Simulation summary

1. glassy HfAlON (36.6 at.% Hf, 1.9 at.% Al, 31.9 at.% O and 29.5 at.% N): r²SCAN (remark: a learned potential made the glass) static dielectric constant 25.274
2. Bi₄S₂Se (space group R3̄m, No. 166): r2SCAN+rVV10 450 nm reflectance 53 %, 550 nm reflectance 45 %, 633 nm reflectance 42 %, 650 nm reflectance 42 %
3. lithium neodymium germanide (LiNd₄Ge₄) (space group Pnma, No. 62): r²SCAN EFG tensor eigenvalue Vzz for Li -0.06 ×10²¹ V/m², (Vxx − Vyy)/Vzz at the Li site 0.83, magnitude of the Li quadrupole coupling constant 0.062 MHz, frequency of the uppermost Li NQR line 0.035 MHz
4. intermetallic ZrNbGa(100) slab (space group I4/mmm, No. 139), d_slab = 3.8 Å: r2SCAN+SOC electronic DOS in a window of about ±0.2 eV centered on the Fermi energy 1.302 states/eV per atom
5. intermetallic PrCuAl₃ (space group I4mm, No. 107): r²SCAN (remark: 4f moments left out) magnetic moment 0.00 Bohr magnetons per atom
6. CuMn₂S₂Se₂ (space group F4̄3m, No. 216): r2SCAN with spin–orbit coupling Mn orbital moment for magnetization along the a axis 0.008 Bohr magnetons, Se orbital moment for magnetization along the a axis 0.011 Bohr magnetons
7. calcium zirconium nitride (CaZrN₂) (space group R3̄m, No. 166): r2SCAN shifted to the HSE06 gap long-wavelength index of refraction 2.78, electronic part of the relative permittivity (εel) 7.72, n at 589 nm 3.39, long-wavelength birefringence 0.164, 589 nm birefringence 0.235, direct optical absorption onset E_onset at 1 μm⁻¹ 2.13 eV
8. intermetallic HfPd₂Cu (space group I4/mmm, No. 139): rVV10 atomic volume 16.0 Å³ per atom
9. AsBa₈I₄Sb₃ (space group R3̄m, No. 166): r2SCAN+rVV10 energy above the ground-state hull 5 meV/atom, crystal binding energy relative to isolated atoms 3.88 eV per atom, volumetric mass density 4.80 g/cm^3, formation enthalpy with spin-orbit coupling -1.681 eV per atom
10. CeS2 (space group P21/c): r²SCAN atomic volume 22.5 Å³ per atom [experiment: CeS2 (Pnma): volume 22.42 Å³/atom (diffraction)]
11. Cd4SSe3 (space group R3m), +2% biaxial strain in the (0001) plane: Stillinger-Weber (force field) atomic volume 27.7 Å³ per atom
12. strontium mercury oxide (SrHgO₂) (space group P6₃/mmc, No. 194): r2SCAN+D3(BJ)-ATM frequency of the lowest Γ-point optical mode (negative values denote imaginary frequencies) 15.22 1/cm, average electronic part of the relative permittivity 3.569, long-wavelength refractive index n∞ averaged over polarisation directions 1.889, extraordinary minus ordinary refractive index 0.273
13. lutetium tantalate (space group I4₁/a, No. 88), oxygen interstitial: r2SCAN with HSE06 band edges (remark: further charges may be stable) double donor level (2+/+) above Ev 0.79 eV, double donor level (2+/+) below Ec 5.22 eV, donor level (+/0) above Ev 0.87 eV, donor ionization energy (+/0) 5.14 eV, transition level (0/2-) above Ev 2.42 eV, transition level (0/2-) below Ec 3.59 eV
14. bismuth tin sulfide (Bi₂SnS₄) (space group Pnma, No. 62): HSE calculated electronic band gap 1.08 eV [experiment: Bi2SnS4 (hexagonal): band gap 0.54 eV]
15. intermetallic Sr₂Cu₄ZnGa₃ (space group P4̄m2, No. 115): r²SCAN Cu 3d orbital occupancy per atom 9.7, occupied Cu 3d band center relative to the Fermi level -3.19 eV, Zn 3d orbital occupancy per atom 10, occupied Zn 3d band center relative to the Fermi level -7.45 eV, Ga 4s orbital occupancy per atom 1.5, occupied Ga 4s band center relative to the Fermi level -6.24 eV
16. Ce2NCl3 (space group Ibam): r2SCAN+U magnetic moment 0.00 Bohr magnetons per atom
17. Al4GaN5 (space group I-4m2): GGA-PBEsol electron effective mass 0.38 m0
18. potassium cerium uranium sulfide (K₃CeU₂S₆) (space group C2/m, No. 12): r2SCAN+rVV10 atomic volume 27.3 Å³ per atom
19. aluminum hafnium nitride (AlHf₄N₃) (space group P6₃/mmc, No. 194): r²SCAN (remark: metallic, and in good metals electrons carry most of the heat) electronic contribution to the thermal conductivity at room temperature (Wiedemann–Franz law) 15 W/(m·K), B/G 1.52, speed of sound (longitudinal) 5.68 km s⁻¹, vt 3.37 km s⁻¹, mean sound speed 3.73 km s⁻¹, Debye temperature (ΘD) 465 K, minimal lattice thermal conductivity (k_min) 1.2 W/(m·K)
20. intermetallic ScCu₃Al₂ (space group P3̄m1, No. 164): r2SCAN, from the Fermi surface mean plasma energy ħω_p 5.39 eV
21. As₂Ba₅OP (space group Cmc2₁, No. 36): r2SCAN+rVV10 shifted to the HSE06 gap calculated excess of the optical onset over the energy gap 0.15 eV, direct optical absorption onset E_onset at 10 μm⁻¹ 1.00 eV, α at 589 nm (direct transitions only) 12 per μm, limiting efficiency of a 0.5-micrometre-thick solar cell based on the direct absorption spectrum 19.8 %
22. titanium niobium tin boride (TiNbSnB) (space group P6̄m2, No. 187): r²SCAN lightness (L*) 76, CIE 1976 a* coordinate -3, b* coordinate in CIELAB colour space 0.00, chroma in the CIE L*a*b* colour space 3
23. AlIn₃P₃Sb (space group R3m, No. 160): GGA-PBEsol calculated electronic band gap 0.36 eV
24. intermetallic Sc₃Mg₁₂Ag (space group P4/mmm, No. 123): r²SCAN shear modulus 23.6 GPa, Young's modulus 60.4 GPa, Poisson's ratio ν 0.28, volumetric mass density 2.50 g/cm^3, inverse volume compressibility 46.4 GPa, universal anisotropy 3.7